Calculated properties

With DFT-r2SCAN, we obtain for BaTiO3 (I-43m) a mass density of 5.97 g/cc, an energy above the convex hull of competing phases of -37 meV atom⁻¹ and a cohesive energy per atom of 6.45 eV per atom. In experiments on BaTiO3 (P4mm), the density is 6.08 g/cm³. With MACE-MPA-0 (machine-learned potential), we obtain for cubic LuH2 a cell volume per atom of 10.5 Å³/atom. As measured, LuH2 (Fm-3m) has a volume of 10.62 Å³/atom (diffraction). With PBEsol+DMFT at 600 K with a fixed double counting, paramagnetic, we obtain for tetragonal Co2 Ni2 P1 (P4/nmm) (double counting: fixed, kelvin: 600) a DMFT bandgap E_g in the PM phase of 0.0 eV, a DFT+DMFT mass enhancement factor of 1.8, a linear specific-heat coefficient γ (DMFT, per f.u.) of 44.9 mJ/(mol K²), a largest long-lived local moment along one axis in paramagnetic DMFT of 0.5 Bohr magnetons and a largest single-axis instantaneous local moment from dynamical mean-field theory of 1.50 Bohr magnetons. Calculations on tetragonal TlInSe2 with DFT-PBEsol yield a net magnetization of 0.00 Bohr magnetons per atom. Calculations on Li2ZrP2 (P-3m1) with HSE06+D3 yield a net magnetization of 0.00 Bohr magnetons per atom. Calculations on orthorhombic Al8 Os3 Ru1 (Immm) with DFT-PBEsol yield a Hill-averaged shear modulus G_H of 145.1 GPa, a polycrystalline Young's modulus (Hill) of 349.4 GPa, a frequency of the highest optical mode at Γ in the computed cell of 462.8 1/cm, an OsAl2–RuAl2 mixing energy (I4/mmm endmembers as reference) of -0.485 meV atom⁻¹, a ν_VRH of 0.204 and a longitudinal acoustic velocity (polycrystalline average) of 6.610 km s⁻¹. Calculations on Cs2LaIO6 (Fm-3m) (temperature: 300) with self-consistent phonons (a learned potential corrected by r2SCAN, on DFT's structure as the potential relaxed it when warm) yield a static ω_min in the supercell (SCPH, r2SCAN-corrected ML potential, T = 300 K) of 52 1/cm, a lowest static phonon frequency among unit-cell-doubling modes at 300 K from SCPH using an r²SCAN-corrected interatomic potential of 73 1/cm, a lowest static optical phonon frequency at Γ (SCPH, r²SCAN-corrected potential, 300 K) of 102 1/cm, a vibrational anharmonicity σ at 300 K calculated by SCPH with an r2SCAN-corrected machine-learning force field of 0.21, a volume at 300 K from SCPH with an r2SCAN-corrected machine-learned potential of 16.76 Å³/atom and a SCPH lattice vibrational free energy at 300 K (r2SCAN-corrected machine-learned force field) of 16.9 meV atom⁻¹. With DFT-PBEsol, we obtain for tetragonal As1 Na1 Zn1 (P4/nmm) a cell volume per atom of 20.0 Å³/atom. With PET-OMat-S+D3(BJ) (machine-learned potential), we obtain for an ultrathin sheet of monoclinic Pt1 Se6 Sn1 Ti1 (Cm) (2 layers) a cleaving energy of 0.50 J/m2. With r2SCAN+D4, we obtain for monoclinic Cl3 Sc1 Zr2 (C2/m) a mass density of 4.03 g/cc, an energy above the convex hull of competing phases of 32 meV atom⁻¹ and an electronic density of states at the Fermi level N(E_F) of 0.09 per eV per atom. Calculations on tetragonal Ga3 Ti1 (P4/mmm) with DFT-PBEsol yield a cell volume per atom of 16.4 Å³/atom. When Ga3 Ti1 (I4/mmm) is measured, the volume is 15.67 Å³/atom (diffraction). With DFT-HSE06, we obtain for trigonal Br1 F3 Sn2 (P-3m1) a calculated band gap of 3.30 eV. With DFT-r2SCAN, we obtain for rhombohedral N1 Sr2 (R-3m) a mass density of 3.52 g/cc, an energy above the convex hull of competing phases of -95 meV atom⁻¹, a cohesive energy per atom of 3.48 eV per atom and an electronic density of states at the Fermi level N(E_F) of 0.29 per eV per atom. When N1 Sr2 (R-3m) is measured, the density is 3.547 g/cm³ (X-ray). Calculations on A15 Mo3Ge with DFT-r2SCAN yield a formation enthalpy of -0.16 eV per atom. In the lab, Mo3Ge (Pm-3n) shows a formation enthalpy of -21 kJ/mol, or -0.0544 eV/atom. With PET-OMat-S+D3(BJ) (machine-learned potential), we obtain for Ca2PI (R-3m) a cell volume per atom of 28.4 Å³/atom. Experimentally, it has a volume of 29.75 Å³/atom (diffraction). With r2SCAN+rVV10, we obtain for hexagonal Au3 Ba1 Rb2 Sb3 (P6_3/mcm) a cell volume per atom of 32.2 Å³/atom. Calculations on trigonal Pt2 Si3 (P-3m1) with DFT-r2SCAN yield a DOS within ~0.2 eV of E_F of 0.416 states/eV per atom, an unscreened plasma energy averaged over polarisation directions of 7.231 eV, a Drude plasma frequency for light polarized in the basal plane of 7.646 eV, an ω_p ∥ c of 6.317 eV, an orientation-averaged ρλ product of 8.824 10⁻¹⁶ Ω m² and an in-plane ρλ product of 8.141 10⁻¹⁶ Ω m². Calculations on orthorhombic Au3 Ti1 (Pmmn) with DFT-r2SCAN yield a net magnetization of 0.00 Bohr magnetons per atom. With DFT-r2SCAN, we obtain for ScRh3B2 (Cm) a cell volume per atom of 12.4 Å³/atom. With linear response in PBEsol, we obtain for hexagonal Be1 Nb1 Si1 (P6_3/mmc) an electron-phonon mass enhancement parameter λ of 0.40. With DFT-HSE06, we obtain for hexagonal-diamond Ge (P6_3/mmc) a calculated band gap of 0.42 eV. With r2SCAN+rVV10, we obtain for hexagonal Nb1 Se2 Sn1 (P-6m2) a mass density of 6.87 g/cc, an energy above the convex hull of competing phases of 84 meV atom⁻¹, a cohesive energy per atom of 4.61 eV per atom and an electronic density of states at the Fermi level N(E_F) of 0.38 per eV per atom. With DFT-PBE, we obtain for cubic Al1 Pt1 (Pm-3m) (on the lattice of ScPt) (remark: doubtful) a mean carrier speed at the Fermi energy of 9.207 10⁵ m/s. With PBEsol+D3, we obtain for an ultrathin sheet of ordered In0.5Ga0.5Te (two layers, parallel, Te over Te) a binding energy per unit area between the two layers of 0.191 J/m2. With the learned potential PET-MAD, at its own relaxed structure and not DFT's, we obtain for cubic Pd1 Se1 Te1 (P2_13) an equilibrium volume predicted by a machine-learned interatomic potential of 22.96 Å³/atom, a formation energy from a machine learning potential at its own optimized geometries of -0.295 eV per atom and a machine-learned force field energy above the hull of competing phases at MLFF-optimised geometries of 46 meV atom⁻¹. With DFT-r2SCAN, we obtain for monoclinic B2 O5 Sr2 (C2/c) a calculated band gap of 5.88 eV. Calculations on orthorhombic Mg1 Pd2 Sn2 (Pmmn) with DFT-r2SCAN yield a formation enthalpy of -0.55 eV per atom. With r2SCAN+rVV10, we obtain for monoclinic Br1 F2 Nb1 O1 (Pc) a formation enthalpy of -2.69 eV per atom. With DFT-r2SCAN, we obtain for VO2(B) a mass density of 4.07 g/cc and a cohesive energy per atom of 6.09 eV per atom. Measurements on it find a density of 4.05 g/cm³ (VO2(B)). Measurements on VO2 (P21/c) find a cohesive energy of 5.96 eV per atom (heats of formation). Calculations on orthorhombic O9 Pb3 Ti2 Zr1 (Pmm2) (+2% biaxial strain in the (001) plane) with DFT-HSE06 yield a calculated E_g (direct) of 3.622 eV. With r2SCAN+rVV10, we obtain for Cs2BaBr4 (Cc) a formation enthalpy of -2.26 eV per atom. Calculations on rhombohedral Ac1 Al1 F6 (R-3m) (gap: HSE06, wavelength: 150, thickness: 500) with an independent-particle absorption spectrum (r2SCAN+rVV10, shifted to HSE06's gap) yield a calculated absorption onset relative to the band gap of 0.58 eV, a spread in the absorption edge across light polarizations of 0.39 eV, an α at λ = 150 nm of 0.00 per μm, a theoretical maximum solar cell efficiency for a film 500 nm thick of 0.0 %, a RI at 150 nm of 1.68 and a birefringence at 150 nm of 0.027.